Calculated properties

Within rVV10, Au3PO4 [P-3m1, #164] is found to have a V/N of 14.8 A^3/atom.

Experimentally, CsMnBr3 (P63/mmc) has a volume of 32.76 Å³/atom (diffraction). CsMnBr3 [P63/mmc, #194] was studied in rev-vdW-DF2, where its V/N equals 31.6 A^3/atom.

HfNi4Ga [Cmmm] was studied in DFT-PBEsol, where its V/N equals 12.7 A^3/atom.

Mo3Te5 [P-1, #2] was studied in r²SCAN+rVV10, where its V/N equals 25.6 A^3/atom.